DFT results

Mn4MoTi [F-43m, No. 216] by DFT (r2SCAN) => 11 component of the elastic stiffness tensor in Voigt notation 209 GPa, 12 component of the elastic stiffness tensor in Voigt notation 48.4 GPa, 44 component of the elastic stiffness tensor in Voigt notation 84.0 GPa
In2Au3PdCa2 [P3m1, No. 156] by DFT-PBEsol (remark: without LO-TO splitting) => highest optical phonon frequency at Γ 207 cm⁻¹
Ga2Ni6Y3 [Im-3m, No. 229] by DFT (r2SCAN) => bulk modulus B_0 112 GPa
ScCo2GaC [Cmcm] by DFT (r2SCAN) => occupation n_4p per Ga atom 2.5, occupied Ga 4p band center relative to the Fermi level -3.15 eV, occupation n_2p per C atom 3.3, occupied C 2p band center relative to the Fermi level -4.31 eV
Ga5PtMg [P4/mmm, No. 123] by DFT (r2SCAN) => ρλ along the worst axis 11.9 ×10⁻¹⁶ Ω m²
RuTi15Hf8O48 [P1, No. 1] by DFT (r2SCAN) => theoretical density 6.05 g/cm^3, energy relative to the most stable decomposition products 43 meV/atom, energy of cohesion 7.02 eV per atom
NiIr3Zn4 [I4/mmm], 193Ir Mössbauer spectrum by DFT (r2SCAN) => average Mössbauer isomer shift (IS) referenced to iridium metal -1.03 mm/s
TaWS3Te [P3m1] by rev-vdW-DF2 => density of electronic states g(E) within roughly 0.2 eV on either side of the Fermi level 0.454 states/eV per atom
NiYLa2 [Pnma, No. 62] by DFT (r2SCAN) => magnetisation μ_0M 0.032 T, P(E_F) 4 %
ZnNiTi [Cmcm, No. 63] by DFT (r2SCAN) => principal component of the electric field gradient at the titanium site -0.98 ×10²¹ V/m², η_Q(Ti) 0.38, unsigned quadrupole coupling constant (QCC) of Ti 5.82 MHz, Ti NQR frequency ν_NQR (highest line) 1.23 MHz, principal component of the electric field gradient at the nickel site -2.52 ×10²¹ V/m², η_Q(Ni) 0.04
HgIn4S3 [P2/c, No. 13] by DFT (r2SCAN) => mean bond length between the S site and its 6 nearest neighbours 2.858 Å
IrRh4Y5 [P4/mmm, No. 123] by DFT (r2SCAN) => shear modulus μ 33.0 GPa, Young's modulus 90.7 GPa, Poisson ratio (ν) 0.37, theoretical density 8.73 g/cm^3, B 121 GPa
Mn6GeSi [P-6m2, No. 187] by DFT (r2SCAN) => maximum magnetic moment on an individual atom 3.52 Bohr magnetons, magnetisation μ_0M 0.555 T, abs(P(E_F)) 22 %, energy of the lowest non-ferromagnetic order relative to the ferromagnetic state -84 meV per magnetic atom
C15 HfW2 [Fd-3m] by DFT-PBEsol => theoretical density 16.91 g/cm^3, mean nearest-neighbour distance 2.820 Å, length of lattice vector a 7.542 Å, mean bond length between the W site and its 6 nearest neighbours 2.667 Å; vs experimental value: density = 16.8 g/cm³ (approximate), a = 7.591 Å (diffraction)
Bi2Te2O7 [C2/m] by hybrid DFT (HSE06) => mean atomic volume 17.6 A^3/atom
gamma-H4NI, atomically thin sheet, 1L nanosheet by DFT (LDA) => cleavage energy 0.29 J m⁻²
Al4NiCuRu2 [P4mm, No. 99] by MACE-MPA-0 (machine-learned potential) => Voigt–Reuss–Hill shear modulus 90.64 GPa, VRH-averaged elastic modulus E 229.9 GPa, elastic stiffness constant C11 274.6 GPa, elastic stiffness constant C12 109.3 GPa, elastic stiffness constant C13 114.1 GPa, elastic stiffness constant C33 264.1 GPa
HfPbS3 [Pnma, No. 62], absolute temperature 300 K by r²SCAN+rVV10 => κ_lat 1.5 W/(m K), monoisotopic lattice thermal conductivity 1.5 W/(m K), κ_L at 100 nm grain size 1.1 W/(m K), lattice contribution to the thermal diffusivity 0.93 mm²/s, C_V 1.63 MJ/(m³ K), heat-capacity-weighted phonon–phonon linewidth in per cent of frequency 3.4
ZnLa3N [Pm-3m, No. 221] by r²SCAN+rVV10 => La–N nearest-neighbor distance 2.53 Å, La–Zn nearest-neighbor distance 3.58 Å
amorphous MoTaCoB (atomic ratio Mo:Ta:Co:B = 55:17:11:17) by DFT (r2SCAN) (remark: a learned potential made the glass; this method failed its lab check) => κ_L(300 K) 0.63 W/(m K)
NbTaCaBaO6 [F-43m, No. 216], [001] axis strained uniaxially by +3% by DFT (r2SCAN) => theoretical density 6.724 g/cm^3, mean nearest-neighbour distance 2.183 Å, minimum first-shell distance around Ca 2.846 Å, largest Ca–ligand distance in the first coordination shell 2.898 Å, average transverse strain -0.616 %
Zn2Nb [P63/mmc, No. 194] by DFT (r2SCAN) => mean atomic volume 14.7 A^3/atom
SrAg6F8 [R-3] by DFT (r2SCAN) => highest polar longitudinal optical phonon frequency 364 cm⁻¹
FeMnCaC2 [Fdd2, No. 43] by PET-OMat-S (machine-learned potential) => bulk modulus B_0 186 GPa